CeNi2B2C in I4/mmm was studied in DFT (r2SCAN), where its volumetric mass density equals 7.25 g/cm³, its energy above the convex hull of competing phases equals -35 meV atom⁻¹, its cohesive energy (E_coh) equals 6.06 eV per atom and its total density of states (TDOS) at EF equals 0.65 per eV per atom. Ba₄SnTe₅ in #44 was studied in DFT (r2SCAN), where its net magnetic moment μ equals 0.00 μB per atom. HgF₃ in #221 was studied in DFT-PBE, where its E_form equals -1.11 eV per atom. GdZn₂ in #74 was studied in DFT-PBE, where its site magnetic moment (max.) equals 7.06 μB, its μ_0M_s equals 1.39 T, its absolute spin polarisation at the Fermi level equals 20 % and its energy change from FM to the most stable non-FM ordering equals 7 meV per magnetic atom. In experiments on Zn2(PO4)(OH) (tarbuttite, P-1), the density is 4.11 g/cm³ (calculated from X-ray cell). adamite-type Zn₂(PO₄)(OH) was studied in DFT (r2SCAN), where its volumetric mass density equals 4.04 g/cm³, its energy above the convex hull of competing phases equals 7 meV atom⁻¹ and its cohesive energy (E_coh) equals 4.46 eV per atom. Within r2SCAN, AlSb containing 10^18.7 Si atoms/cm³, grown at 525 °C and anion richness 0.4 (0 = anion-poor, 1 = anion-rich) is found to have a common logarithm of the number of holes per cubic centimeter of 18.69 and a supersaturation expressed as a chemical potential difference of 0.112 eV. Within derived from a Pourbaix diagram (r2SCAN, with tabulated energies of ions and oxides), NiTeSe in P213 is found to have a maximum aqueous decomposition free energy per nickel atom between −0.2 and 0.2 V at pH 0 of 0.72 eV. Within r2SCAN+rVV10, Li₃YPdBi₂ in #160 is found to have a cell volume per atom of 21.0 Å³/atom. YbZnSn in P63mc was studied in DFT (r2SCAN), where its plasma energy ħω_p (r2SCAN) equals 2.26 eV, its electrical resistivity of a square nanowire 8 nm wide at room temperature (r2SCAN) equals 45.6 μΩ cm, its Ziman resistivity ρe-ph at T = 77 K (r²SCAN) equals 3.43 μΩ cm, its phonon-limited (1/ρ)(dρ/dT) at room temperature from r2SCAN equals 0.349 % per K, its Drude relaxation time at room temperature (r2SCAN) equals 53.2 fs and its r2SCAN electrical resistivity anisotropy ratio (max/min) equals 2.38. CaBe₂Si₂ in #12 (spin-paired calculation) was studied in r2SCAN+rVV10, where its E_form equals -0.28 eV per atom. Within r2SCAN+rVV10, TlBiO2 in C2/c is found to have a volumetric mass density of 9.05 g/cm³, an energy above the convex hull of competing phases of 31 meV atom⁻¹ and a cohesive energy (E_coh) of 3.73 eV per atom. K2PdBrF3 in Pmc21 was studied in r2SCAN+rVV10, where its volumetric mass density equals 3.92 g/cm³, its energy above the convex hull of competing phases equals 7 meV atom⁻¹ and its cohesive energy (E_coh) equals 3.62 eV per atom. LaMgAg in #189 was studied in isotropic Eliashberg theory in PBEsol, where its superconducting critical temperature Tc from the isotropic Eliashberg equations equals 1.6 K. Within DFT (r2SCAN), BaSc₂F₈ in #12 is found to have a volumetric mass density of 4.65 g/cm³ and a cohesive energy (E_coh) of 5.81 eV per atom. Experiment gives LiF (Fm-3m) a Poisson's ratio of 0.214, a longitudinal speed of sound of 7.16 km/s, a transverse speed of sound of 4.29 km/s (298 K) and a Debye temperature of 732 K (calorimetric, low-temperature limit). griceite (LiF) was studied in DFT-PBEsol, where its Poisson's ratio (Hill) equals 0.209, its polycrystalline P-wave velocity equals 7.382 km s⁻¹, its transverse acoustic velocity vT in polycrystalline form equals 4.477 km s⁻¹ and its θD from elastic constants equals 735.9 K. Within DFT-PBE, DyTl in #123 (remark: 4f moments left out) is found to have a net magnetic moment μ of 0.00 μB per atom. Within PET-OMAD-S (machine-learned potential), ordered Cs₀.₂₅K₀.₇₅I in #221 is found to have an incompressibility of 12 GPa. Within DFT-PBEsol, rock-salt CaSe (under uniaxial strain of +2% in the [001] direction) is found to have a Voigt–Reuss–Hill shear modulus of 33.86 GPa, an E_Hill of 82.63 GPa, an E_strained − E_unstrained of 3.040 meV atom⁻¹, an applied uniaxial stress (σ > 0 for tension) of 2.035 GPa and a Poisson's ratio (Hill) of 0.220. TiV₂O₆ in #31 (double counting: following, kelvin: 600) was studied in PBEsol+DMFT at 600 K, paramagnetic, where its paramagnetic DFT+DMFT gap equals 0.5 eV, its DMFT long-time local moment along one axis in the paramagnetic state, maximum over sites equals 1.0 μB and its largest instantaneous local magnetic moment along one axis from DMFT equals 1.55 μB. Within r2SCAN+rVV10, a free-standing 2D crystal of C in #69 (1-layer) is found to have a cleavage energy of 0.37 J/m2. A neutral Ta vacancy in TaSSe in P63mc (24-atom cell) was studied in PBE+D3(BJ), where its electronic DOS in a window of about ±0.4 eV centered on the Fermi energy equals 0.551 states/eV per atom. cristobalite-type BAsO₄ (at a pressure of 9 GPa) was studied in MS2, where its harmonic mean of the directional hole effective masses equals 2.709 m0. Within r2SCAN+rVV10, KPdZr₂Te₆ in #148 (remark: the magnetic order is undecided) is found to have a net magnetic moment μ of 0.10 μB per atom. Within GFN1-xTB (tight binding), beta-Sn ((001) in-plane biaxial strain of -1.6%) is found to have an E_strained − E_unstrained of 9.569 meV atom⁻¹ and an average in-plane stress (σxx + σyy)/2 (tensile > 0) of -4.571 GPa.